DFT results

When monoclinic NiY₂B₄O₁₀ [P2₁/c] (calculated at 600 K) is calculated with r²SCAN+U, the lattice thermal conductivity within one 100 nm grain (a) is 4.2 W/(m K), the lattice thermal conductivity within one 100 nm grain (b) is 4.2 W/(m K) and the lattice thermal conductivity within one 100 nm grain (c) is 5.6 W/(m K).
When Ca4SnS5 [I4/mmm] is calculated with DFT (r2SCAN), the hole mass (in the ab plane) is 0.078 m_e.
We ran r²SCAN+rVV10 on K2Bi8Se13 [C2/m] and found that its mean Bader basin volume (K) is 22.1 Å³, its mean Bader basin volume (Bi) is 24.3 Å³ and its mean Bader basin volume (Se) is 34.0 Å³.
When orthorhombic CaKF₃ [Pnma] is calculated with hybrid DFT (HSE06), the calculated least direct gap is 8.99 eV and the calculated band gap with spin-orbit coupling is 8.97 eV. Measurements on it find a band gap of 10.86 eV.
When C4H5N3I2 [P-1] is calculated with r²SCAN+rVV10, the distance to the next valence band is 0.10 eV.
When CuCoSiS4 [Imma] is calculated with DFT (r2SCAN), the elastic constant (C44) is 86.6 GPa, the elastic constant (C55) is 87.5 GPa and the elastic constant (C66) is 51.9 GPa.
When cubic Rb₂Mn₂S₃O₁₂ [P2₁3] is calculated with r²SCAN+U, the shear modulus is 29.2 GPa, the Young's modulus is 73.4 GPa, the Poisson ratio is 0.26, the density is 3.53 g/cm³, the hydrostatic bulk modulus is 50.3 GPa and the universal anisotropy index is 0.05. In experiments on it, the density is 3.542 g/cm³ (langbeinite, X-ray density).
We ran DFT (r2SCAN) on Li3In(AsO4)2 [C2/m] and found that its energy above hull is 25 meV/atom, its cohesive energy is 4.40 eV/atom and its density is 4.44 g/cm³.
We ran DFT (r2SCAN) on Ba2ScRuO6 [Fm-3m] (at 600 K) and found that its lattice thermal conductivity is 4.6 W/(m K), its isotopically pure lattice thermal conductivity is 4.6 W/(m K), its lattice thermal conductivity in 100 nm grains is 3.3 W/(m K), its lattice thermal diffusivity is 1.6 mm²/s, its isochoric heat capacity is 2.90 MJ/(m³ K) and its heat capacity weighted anharmonic linewidth percent of frequency is 3.8.
When a nitrogen dopant on a selenium site (NSe) in monoclinic Sn₂Zr₃Se₈ [C2/m] (Wyckoff site 4i, x = 0.11, y = 0, z = 0.4) is calculated with hybrid DFT (HSE06), the transition level above valence band (0/-1) is 0.00 eV and the transition level below conduction band (0/-1) is 0.90 eV.
We ran r²SCAN shifted to the HSE06 gap on monoclinic GaLi₅S₄ [P2₁/m] and found that its refractive index at long wavelengths is 2.09, its electronic permittivity is 4.36, its refractive index at 589 nm is 2.16, its birefringence at long wavelengths is 0.035, its birefringence at 589 nm is 0.041 and its Abbe number is 23.
When Zr3IrCu2Al3 [P-62m] is calculated with DFT (r2SCAN), the states at the Fermi level per eV per atom of its element (Zr 4d) is 1.24, the states at the Fermi level per eV per atom of its element (Ir 5d) is 0.44, the states at the Fermi level per eV per atom of its element (Cu 3d) is 0.21 and the states at the Fermi level per eV per atom of its element (Al 3p) is 0.46.
When interstitial indium (Inᵢ) in orthorhombic VInO₄ is calculated with r²SCAN with HSE06 band edges, the emission width at 300 K (hole capture at charge +2) is 0.65 eV.
We ran DFT (r2SCAN) on Co₅₅Nb₂₀Si₁₅Hf₁₀ metallic glass (remark: a learned potential made the glass) and found that its harmonic heat capacity (100 K) is 0.189 J/(g K), its harmonic heat capacity (150 K) is 0.251 J/(g K), its harmonic heat capacity (200 K) is 0.283 J/(g K), its harmonic heat capacity (250 K) is 0.301 J/(g K), its harmonic heat capacity (300 K) is 0.312 J/(g K) and its harmonic heat capacity (400 K) is 0.324 J/(g K).
When Cu on Sr's site in cubic SrTiO3 [Pm-3m] is calculated with hybrid DFT (HSE06) (remark: The perfect crystal gains by a distortion that a defect or a carrier set off in another calculation, so it is probably unstable at 0 K, and these numbers are for the undistorted form), the emission width at 300 K (electron capture at charge +1) is 0.73 eV.
We ran rVV10 on trigonal Sn₃S₂Se₄ [P3m1] and found that its lowest optical phonon at the zone centre (negative if imaginary) is 21.39 cm⁻¹.
When tetragonal Ga₂ZnMn₃ [P4/mmm] is calculated with DFT (r2SCAN), the mean Bader basin volume (Mn) is 12.8 Å³, the mean Bader basin volume (Zn) is 14.9 Å³ and the mean Bader basin volume (Ga) is 15.6 Å³.
We ran HSE06 + SOC on holes in Hg2Cd2ZnTe5 [I-4m2] and found that its Seebeck coefficient at 600 K (doping 1e+18 per cm³) is 522 μV/K, its Seebeck coefficient at 600 K (doping 1e+19 per cm³) is 332 μV/K, its Seebeck coefficient at 600 K (doping 1e+20 per cm³) is 157 μV/K and its Seebeck coefficient at 600 K (doping 1e+21 per cm³) is 52 μV/K.
We ran DFT (r2SCAN) on HgZnSn2Sb4 [Aem2] and found that its density of states within about 0.4 eV of the Fermi level is 0.108 states/eV per atom and its energy relative to the I-4 order is 17.88 meV/atom.
When monoclinic Ag₂Ba₃As₄ [C2/m] is calculated with r²SCAN+rVV10, the mean Bader basin volume (Ba) is 27.3 Å³, the mean Bader basin volume (Ag) is 23.9 Å³ and the mean Bader basin volume (As) is 30.3 Å³.
When trigonal V₂Ni₄O₉ [P3̄c1] is calculated with r²SCAN+U, the formation energy is -1.74 eV/atom.
When HBO2 [P21/c] is calculated with hybrid DFT (HSE06), the calculated band gap is 8.53 eV.
We ran r²SCAN+U on orthorhombic IrCuBi₂O₈ [Cmmm] and found that its states at the Fermi level is 0.18 per eV per atom.
We ran DFT-PBEsol on the (110) surface plane of tetragonal SnIn [I4₁/amd] (6.9-Å-thick slab) and found that its work function is 4.07 eV.
We ran r²SCANh on monoclinic Ba₂RbP₅O₁₅ [Pc] and found that its volume is 15.1 Å³/atom. In experiments on Ba2RbP5O15 (Pc), the volume is 14.94 Å³/atom (173 K, diffraction).
We ran DFT-PBEsol on orthorhombic MoNb₂O₈ [Cmm2] and found that its electron effective mass is 1.24 m_e.
We ran r²SCAN+rVV10 on yttrium sesquicarbide (110) on tetragonal lead titanate (100) (remark: this method failed a lab check: work of separation) and found that its work of separation is 2.94 J/m².
We ran DFT (r2SCAN) on V5Si [Cmmm] and found that its wavelength (dip in reflectance) is 580 nm and its reflectance (dip in reflectance) is 51 %.
When the a-Al₀.₉Y₀.₁O₁.₅/gallium nitride interface is calculated with r²SCAN with hybrid band edges (remark: a learned potential made the glass), the hole barrier is 1.445 eV.
We ran DFT (r2SCAN) on monoclinic Ga₃Cr₄Ti₂C₃ [C2/c] and found that its largest spin moment within a sphere is 1.50 μB and its best other order less best altermagnet is -125 meV per magnetic atom.
When electron transport in trigonal Mo₃Te₂Se₂S₂ [P3m1] is calculated with HSE06 + SOC, the Seebeck coefficient at 300 K (doping 1e+18 per cm³) is 22 μV/K, the Seebeck coefficient at 300 K (doping 1e+19 per cm³) is 22 μV/K, the Seebeck coefficient at 300 K (doping 1e+20 per cm³) is 20 μV/K and the Seebeck coefficient at 300 K (doping 1e+21 per cm³) is -10 μV/K.
When Ag2HgSiSeS3 [Cm] is calculated with DFT (r2SCAN), the shear modulus is 16 GPa and the Young's modulus is 43 GPa.